Simulation summary

crystal	space group	system	functional	remark	result	lab value
monoclinic RaSc₂F₈	C2/m	-	r²SCAN	-	radium electric field gradient (Vzz) 3.47 ×10²¹ V/m²; electric field gradient asymmetry η at the radium nucleus 0.54; scandium electric field gradient (Vzz) 1.14 ×10²¹ V/m²; electric field gradient asymmetry η at the scandium nucleus 0.98; absolute value of eQV_zz/h at the scandium nucleus 6.04 MHz; highest Sc NQR frequency 1.16 MHz	-
orthorhombic Nb₂Ni₃Ru₃	Pmmm	-	r²SCAN	-	reflectivity at 450 nm 64 %; reflectivity at 550 nm 66 %; reflectivity at 633 nm 65 %; reflectivity at 650 nm 65 %	-
monoclinic Ca₂NiNb₂O₈	C2/c	-	r²SCAN+U	-	formation energy per atom -2.86 eV atom⁻¹	-
orthorhombic Ga₂Te₂S	Imm2	electrons as charge carriers	r²SCAN+SOC	-	Seebeck coefficient (1e+18 cm⁻³ doping, 900 K) -655 μV/K; Seebeck coefficient (1e+19 cm⁻³ doping, 900 K) -458 μV/K; Seebeck coefficient (1e+20 cm⁻³ doping, 900 K) -274 μV/K; Seebeck coefficient (1e+21 cm⁻³ doping, 900 K) -133 μV/K	-
trigonal YCuTe₂	P3m1	V_Y	r²SCAN+rVV10 with HSE06 band edges	further charges may be stable	trap level Et − Ev (2-/+) 0.11 eV; trap depth Ec − Et (2-/+) 1.01 eV; trap level Et − Ev (3-/2-) 0.19 eV; trap depth Ec − Et (3-/2-) 0.94 eV	-
corundum-type V₂O₃	-	-	MS2	-	V/N 10.1 Å3/atom	volume 9.86 Å³/atom (diffraction)
rhombohedral CoZrF₆	R3̄m	-	HSE06	-	largest absolute integrated magnetization in any Co atomic sphere 2.67 μB	-
cubic Y₂RuIr	Fm3̄m	-	r²SCAN	-	V/N 19.7 Å3/atom	-
Tl2Sn2S5	C2/c	-	AMSET (on r²SCAN's bands)	-	photodiode electron mobility μn 9.8 cm²/(V s); hole mobility in the photodiode 7.9 cm²/(V s)	-
AgCuPdF6	P42nm	-	r²SCAN+U	-	V/N 13.2 Å3/atom	-
tetragonal Zr₃Mn₂Pd	P4/mmm	-	r²SCAN	-	reflectivity at 450 nm 45 %; reflectivity at 550 nm 54 %; reflectivity at 633 nm 55 %; reflectivity at 650 nm 55 %	-
VN3S2Cl2	P-1	-	r²SCAN+rVV10	-	average Bader volume of V 7.8 Å³; average Bader volume of N 14.7 Å³; average Bader volume of S 18.9 Å³; average Bader volume of Cl 27.5 Å³	-
Pt4GaSi	P4/mmm	-	r²SCAN	-	Im ε_inter at ħω = 0.5 eV 18; Im ε_inter at ħω = 0.75 eV 25; Im ε_inter at ħω = 1 eV 34; Im ε_inter at ħω = 1.25 eV 32; Im ε_inter at ħω = 1.5 eV 29; Im ε_inter at ħω = 2 eV 23	-
hexagonal KMo₃S₃	P6₃/m	-	HSE06+SOC	-	Seebeck coefficient S of the undoped material at room temperature 0 μV/K; Seebeck coefficient S of the undoped material at 600 K -2 μV/K; Seebeck coefficient S of the undoped material at 900 K -2 μV/K	-
monoclinic Y₂Ru₂Si₂C	C2/m	(201̄) slab, terminated by YSi over Ru	r²SCAN	-	half the trace of the surface stress tensor (tensile positive) 1.3 N/m	-
amorphous cobalt-boron-phosphorus alloy (66 at.% Co, 10 at.% B and 24 at.% P)	-	-	r²SCAN	a learned potential made the glass	mass per unit volume 7.59 g/cc	-
CoSb2-type RhP₂	-	-	LDA	-	V/N 14.6 Å3/atom	-
orthorhombic K₄UPu₃O₁₂	Immm	-	r²SCAN	-	local magnetic moment on U 0.05 μB	-
orthorhombic Pd₃Cu₃Au₂	Pmmm	-	r²SCAN	-	N(EF) 0.36 per eV per atom	-
CuNb3Se6	P63/mcm	-	HSE06	-	calculated E_gap 0.00 eV	-
Na3La2CeS6	C2/m	-	r²SCAN+rVV10	-	average Bader volume of Na 9.6 Å³; average Bader volume of La 21.0 Å³; average Bader volume of Ce 20.3 Å³; average Bader volume of S 34.6 Å³	-
HfO₂ (111) (Fm3̄m) on a SrY₂O₄ (100) (Pnma) substrate	-	-	r²SCAN+rVV10	-	ideal work of separation (W_sep) 1.28 J m-2; shortest film–substrate distance 2.00 angstrom; interfacial dipole shift 1.99 eV	-
rhombohedral ScZrSeS	R3m	-	r²SCAN	-	free-carrier plasma energy without interband screening 3.83 eV; unscreened plasma energy (minimum over polarisation directions) 3.48 eV; energy of the lowest-lying plasmon 19.79 eV; localized surface plasmon resonance quality factor −ε1/ε2 at 633 nm 0.23; total solar absorptance of an opaque surface 45 %; visible light transmission (VLT) through a 10 nm film 34 %	-
tetragonal Mg₃NiPd₁₂	P4/mmm	-	r²SCAN	-	ωp 4.65 eV; root-mean-square Fermi velocity 3.49 ×10⁵ m/s; bulk resistivity × electron mean free path 10.1 ×10⁻¹⁶ Ω m²; lowest plasma frequency ωp 4.33 eV; ωp,max 4.80 eV; ρ × λ (best axis) 9.61 ×10⁻¹⁶ Ω m²	-